compound & symmetry & system & method & remark & result & observed \\
\hline
IrK$_2$O$_6$V & Fm-3m & (211) surface plane & DFT-r2SCAN & - & γ$_{surf}$ 0.5 J/m^2 & - \\
glassy tin-oxygen (33.3 at.% Sn and 66.7 at.% O) & - & Br replacing O (BrO), average over defect sites, Fermi energy at E$_v$, elemental references crystalline Br$_2$ and isolated O$_2$ molecules & DFT-r2SCAN & the same calculation in HSE06 failed its lab check; a learned potential made the glass; only 3 of 6 sites gave a value & E$_f$ (q = -1) 6.24 eV & - \\
Ca$_3$H$_2$Sn & Cmcm & calculated at 600 K & DFT-r2SCAN & - & phonon frequency at which cumulative κ$_{lat}$ reaches 50% of the total 50 cm-1; phonon frequency at which cumulative κ$_{lat}$ reaches 90% of the total 201 cm-1 & - \\
Ca7IrN6 & Ibam & - & DFT-r2SCAN & - & mean Bader atomic volume of calcium 13.4 Å³; mean Bader atomic volume of iridium 20.5 Å³; mean Bader atomic volume of nitrogen 18.4 Å³ & - \\
Ti4GaSi & I422 & - & DFT-HSE06 & - & atomic volume 16 Å³ per atom & - \\
jeppeite (potassium hexatitanate) & C2/m & - & DFT-r2SCAN & - & static dielectric constant ε$_0$ 33 & - \\
Hf$_5$Te$_4$ & I4/m & - & DFT-r2SCAN & - & root-mean-square displacement of Hf along one axis at 298 K 0.079 Å; root-mean-square displacement of Te along one axis at 298 K 0.081 Å & - \\
glassy silicon-nitrogen-oxygen (40 at.% Si, 40 at.% N and 20 at.% O) & - & Au interstitial defect (Au$_{\mathrm{i}}$), E$_F$ = E$_{VBM}$, μ_Au = E(fcc Au) per atom, average over sites & DFT-r2SCAN & the same calculation in HSE06 failed its lab check in oxides; a learned potential made the glass & E$_f$ (q = +2) 2.15 eV; E$_f$ (q = +1) 1.53 eV; E$_f$ (q = 0) 3.20 eV; E$_f$ (q = -1) 4.69 eV & - \\
Co$_2$MoTi & Cmmm & - & DFT-HSE06 & - & theoretical energy gap 0.0 eV & - \\
CuGaOS & P2$_1$/c & F replacing S (FS) & DFT-HSE06 & - & (1+/1-) CTL above the VBM 1.20 eV; (1+/1-) CTL below the CBM 0.14 eV & - \\
N$_2$SrZn$_2$ & P-3m1 & calculated at 600 K & DFT-r2SCAN & - & 100 × F$_{cubic}$/F$_{harmonic}$ at classical thermal displacements 28; percent 4-phonon contribution to τ⁻¹ of heat-carrying phonons 14; coherences' conductivity κ$_C$ as a percentage of total lattice thermal conductivity 9 & - \\
ordered Ge$_{0.75}$Si$_{0.25}$O$_2$ & P3$_2$21 & Sb replacing Ge (SbGe), Wyckoff position 3a (0.27, 0, 2/3) & r2SCAN with HSE06 band edges & - & 300 K emission peak width (FWHM) for capture of a VBM hole by the 0 charge state 0.83 eV & - \\
AgO$_7$Se$_2$Ta & Cmcm & - & DFT-HSE06 & - & theoretical direct gap E$_g$^dir 3.70 eV; theoretical E$_g$^SOC 3.59 eV; theoretical min. direct gap (incl. SOC) 3.62 eV & band gap 3.55 eV (powder, 295 K, diffuse reflectance) \\
rubidium ozonide & P2$_1$/c & - & r2SCAN shifted to the HSE06 gap & - & absorption threshold for vertical transitions at α = 1 μm⁻¹ 3.38 eV; theoretical absorption onset relative to the band gap 0.11 eV; absorption threshold for vertical transitions at α = 10 μm⁻¹ 3.42 eV; direct absorption coefficient at 589 nm 0.00 per μm; ideal solar cell efficiency η (thickness L = 0.5 μm, direct absorption) 0.8 % & - \\
CuMnSb$_2$Se$_5$ & Cmc2$_1$ & - & r2SCAN+rVV10 & - & average net Bader charge per Cu atom 0.40 e; average net Bader charge per Mn atom 1.16 e; average net Bader charge per Sb atom 0.97 e; average net Bader charge per Se atom -0.70 e & - \\
Cr$_3$O$_{13}$P$_3$Sr & P2$_1$/m & - & r2SCAN+U & - & magnetization M 0.1 Bohr magnetons per atom & - \\